zinc-blende GaP (space group F-43m), +1.5% biaxial strain in the (001) plane
functional: GFN1-xTB (tight binding)
volume: 22.9 Å^3/atom
expt.: unstrained GaP (F-43m): volume = 20.24 Å³/atom (diffraction)

NaGaTeSe (space group Cc)
functional: DFT (r2SCAN)
net magnetization: 0.00 μB per atom

Ga4SbAs3 (space group P-43m)
functional: DFT (PBE)
volume: 25.5 Å^3/atom

ZnNiF6 (zinc nickel fluoride) (space group R-3)
functional: DFT (r2SCAN)
density: 4.47 g/cc
formation energy with respect to competing phases: -99 meV per atom
crystal binding energy relative to isolated atoms: 3.48 eV atom⁻¹